Comparing methods with experiment: volume

TlGaSe2 (I4/mcm). Calculations give 24.19 Å³/atom with DFT (LDA), 28 Å³/atom with MACE-MPA-0 (machine-learned potential), 26.69 Å³/atom with DFT (r2SCAN), 26.88 Å³/atom with hybrid DFT (HSE06), 25.42 Å³/atom with HSEsol, 25.31 Å³/atom with PBEsol0, 27.61 Å³/atom with DFT (PBE) and 25.26 Å³/atom with DFT (PBEsol). In the lab it is 26.01 Å³/atom (diffraction).

PdPtF6 (R-3). Calculations give 13.4 Å³/atom with DFT (PBEsol), 13.1 Å³/atom with DFT (r2SCAN), 13.58 Å³/atom with PET-MAD-S 1.6 (machine-learned potential), 13.76 Å³/atom with SG4, 12.77 Å³/atom with r2SCAN+rVV10+SOC, 12.88 Å³/atom with OFR2, 14.41 Å³/atom with DFT (PBE) and 14.64 Å³/atom with MACE-MPA-0 (machine-learned potential). Measurements give 13.11 Å³/atom (diffraction).

C10H8BrNO2 (P-1). Calculations give 10.33 Å³/atom with r2SCAN+rVV10. Measurements give 10.94 Å³/atom (diffraction).

pyrochlore Yb2Ge2O7. Calculations give 10.79 Å³/atom with DFT (r2SCAN). In the lab it is 10.78 Å³/atom (diffraction).

C2H5Cl (P21/c). Calculations give 10.17 Å³/atom with r2SCAN+D3(BJ), 8.571 Å³/atom with DFT (LDA), 10.69 Å³/atom with HSE06+D3(BJ), 10.04 Å³/atom with rVV10, 10.33 Å³/atom with r2SCAN+D4 and 9.99 Å³/atom with r2SCAN+rVV10. Experiment gives 10.85 Å³/atom (100 K, diffraction) and 11.05 Å³/atom (120 K, diffraction).

FeSb2O4 (P42/mbc). Calculations give 16.05 Å³/atom with hybrid DFT (HSE06), 16.81 Å³/atom with revPBE, 14.85 Å³/atom with DFT (PBEsol), 16.02 Å³/atom with PBE0, 16.03 Å³/atom with DFT (PBE), 16.49 Å³/atom with BEEF-vdW, 16.69 Å³/atom with PBE+U and 15.4 Å³/atom with rev-vdW-DF2. Measurements give 15.58 Å³/atom (diffraction) and 15.60 Å³/atom (diffraction).

C7H7N3O6 (P-1). Calculations give 9.35 Å³/atom with r2SCAN+rVV10. In the lab it is 9.99 Å³/atom (293 K, diffraction).

ZrTiSe4 (P2/m). Calculations give 22.02 Å³/atom with HSE06+D3(BJ), 22.89 Å³/atom with vdW-DF-C09, 23.29 Å³/atom with optB86b-vdW, 21.86 Å³/atom with DFT (LDA), 23.25 Å³/atom with rev-vdW-DF2, 23.69 Å³/atom with r2SCAN+D3, 24.38 Å³/atom with optB88-vdW and 24.21 Å³/atom with r2SCAN+D4. Measurements give 23.13 Å³/atom (diffraction).

CuC6N4H6 (P21/c). Calculations give 10.01 Å³/atom with r2SCAN+rVV10. Measurements give 10.61 Å³/atom (123 K, diffraction).

Sm4GaSbS9 (Aea2). Calculations give 23.04 Å³/atom with DFT (r2SCAN), 23.3 Å³/atom with DFT (PBE), 24.36 Å³/atom with B3LYP, 22.07 Å³/atom with DFT (PBEsol), 22.89 Å³/atom with r2SCAN0, 22.95 Å³/atom with hybrid DFT (HSE06), 23.99 Å³/atom with revPBE and 21.44 Å³/atom with DFT (LDA). In the lab it is 22.52 Å³/atom (293 K, diffraction).

Na3Cd2IrO6 (C2/m). Calculations give 12.91 Å³/atom with DFT (PBE) and 12.33 Å³/atom with DFT (r2SCAN). Measurements give 12.34 Å³/atom (diffraction).

LaVO3 (P21/c). Calculations give 12.14 Å³/atom with r2SCAN+U. Measurements give 12.05 Å³/atom (diffraction) and 12.08 Å³/atom (diffraction).

C3H7MnNO6 (Pna21). Calculations give 9.29 Å³/atom with r2SCAN+U+rVV10. In the lab it is 9.60 Å³/atom (150 K, diffraction).

NH4SmHP3O10 (P-1). Calculations give 10.48 Å³/atom with r2SCAN+rVV10. Measurements give 10.75 Å³/atom (diffraction).

C5H3ClN2O2 (P21/c). Calculations give 11.21 Å³/atom with r2SCAN+rVV10. Measurements give 12.15 Å³/atom (293 K, diffraction).

NaSO2 (P2/c). Calculations give 14.26 Å³/atom with r2SCAN+rVV10, 14.79 Å³/atom with DFT (r2SCAN), 15.08 Å³/atom with DFT (PBEsol) and 16.21 Å³/atom with MACE-MPA-0 (machine-learned potential). Experiment gives 15.05 Å³/atom (diffraction).